Q: What does r²SCAN, quasi-harmonic to first order, at constant pressure, with the electrons' part, if any give for quaternary Heusler TiVCrAl?
A: The Cp(300 K) from r2SCAN is 90.0 J/(mol K).

Q: What does r²SCAN, quasi-harmonic to first order, at constant pressure, with the electrons' part, if any give for Cu2InAlSe4 (space group I-4, No. 82)?
A: The Cp(300 K) from r2SCAN is 189.6 J/(mol K).

Q: What does r²SCAN, quasi-harmonic to first order, at constant pressure, with the electrons' part, if any give for Mo2GaB2 (space group Pmmn, No. 59)?
A: The Cp(300 K) from r2SCAN is 99.5 J/(mol K).

Task: estimate the r²SCAN, quasi-harmonic to first order, at constant pressure, with the electrons' part, if any result for BCTSe (BaCu2SnSe4) (space group Ama2, No. 40).
Answer: Cp(300 K) from r2SCAN 196.0 J/(mol K)

Task: estimate the r²SCAN, quasi-harmonic to first order, at constant pressure, with the electrons' part, if any result for BaLaOF3 (space group P4/nmm).
Answer: Cp(300 K) from r2SCAN 139.2 J/(mol K)

Task: estimate the r²SCAN, quasi-harmonic to first order, at constant pressure, with the electrons' part, if any result for TaBO4 (space group I41/amd).
Answer: Cp(300 K) from r2SCAN 89.4 J/(mol K)

Q: What does r²SCAN, quasi-harmonic to first order, at constant pressure, with the electrons' part, if any give for YZrFe4 (space group F-43m, No. 216)?
A: The Cp(300 K) from r2SCAN is 142.8 J/(mol K).

Task: estimate the r²SCAN, quasi-harmonic to first order, at constant pressure, with the electrons' part, if any result for CoNiSi (space group Pnma, No. 62).
Answer: Cp(300 K) from r2SCAN 68.1 J/(mol K)

Q: What does r²SCAN, quasi-harmonic to first order, at constant pressure, with the electrons' part, if any give for Sc2TiN3 (space group I4/mmm)?
A: The Cp(300 K) from r2SCAN is 114.6 J/(mol K).

Q: What does r²SCAN, quasi-harmonic to first order, at constant pressure, with the electrons' part, if any give for spinel magnesium cobaltite (MgCo2O4)?
A: The Cp(300 K) from r2SCAN is 119.7 J/(mol K).

Q: What does r²SCAN, quasi-harmonic to first order, at constant pressure, with the electrons' part, if any give for LuPuO4 (space group R-3m, No. 166)?
A: The Cp(300 K) from r2SCAN is 121.8 J/(mol K).

Task: estimate the r²SCAN, quasi-harmonic to first order, at constant pressure, with the electrons' part, if any result for geikielite (MgTiO3) (space group R-3).
Answer: Cp(300 K) from r2SCAN 92.5 J/(mol K)
As measured, it has a heat capacity of 93.05 J/(mol K) (298.15 K, evaluated compilation).

Task: estimate the r²SCAN, quasi-harmonic to first order, at constant pressure, with the electrons' part, if any result for UMn (space group Fd-3m).
Answer: Cp(300 K) from r2SCAN 50.2 J/(mol K)

Task: estimate the r²SCAN, quasi-harmonic to first order, at constant pressure, with the electrons' part, if any result for Nd3S4 (space group I4/mmm).
Answer: Cp(300 K) from r2SCAN 166.6 J/(mol K)

Q: What does r²SCAN, quasi-harmonic to first order, at constant pressure, with the electrons' part, if any give for MgZn2BeO4 (space group I-42m, No. 121)?
A: The Cp(300 K) from r2SCAN is 144.8 J/(mol K).

Task: estimate the r²SCAN, quasi-harmonic to first order, at constant pressure, with the electrons' part, if any result for Sc2ZrN3 (space group I4/mmm, No. 139).
Answer: Cp(300 K) from r2SCAN 116.4 J/(mol K)

Task: estimate the r²SCAN, quasi-harmonic to first order, at constant pressure, with the electrons' part, if any result for Mn6Ga2C (space group P4/mmm, No. 123).
Answer: Cp(300 K) from r2SCAN 206.1 J/(mol K)

Task: estimate the r²SCAN, quasi-harmonic to first order, at constant pressure, with the electrons' part, if any result for BaEuF4 (space group I41/amd).
Answer: Cp(300 K) from r2SCAN 142.8 J/(mol K)

Task: estimate the r²SCAN, quasi-harmonic to first order, at constant pressure, with the electrons' part, if any result for Ba2MnReO6 (space group Fm-3m, No. 225).
Answer: Cp(300 K) from r2SCAN 217 J/(mol K)

Task: estimate the r²SCAN, quasi-harmonic to first order, at constant pressure, with the electrons' part, if any result for Sc2Ir3Al9 (space group C2/c, No. 15).
Answer: Cp(300 K) from r2SCAN 314 J/(mol K)

Task: estimate the r²SCAN, quasi-harmonic to first order, at constant pressure, with the electrons' part, if any result for TiV2C2 (space group Immm).
Answer: Cp(300 K) from r2SCAN 89.5 J/(mol K)

Task: estimate the r²SCAN, quasi-harmonic to first order, at constant pressure, with the electrons' part, if any result for Li2MgSi (space group P-43m, No. 215).
Answer: Cp(300 K) from r2SCAN 90.4 J/(mol K)

Task: estimate the r²SCAN, quasi-harmonic to first order, at constant pressure, with the electrons' part, if any result for Pa2GeS (space group P4/mmm, No. 123).
Answer: Cp(300 K) from r2SCAN 98.4 J/(mol K)

Q: What does r²SCAN, quasi-harmonic to first order, at constant pressure, with the electrons' part, if any give for L12 TaRh3 (space group Pm-3m, No. 221)?
A: The Cp(300 K) from r2SCAN is 97.2 J/(mol K).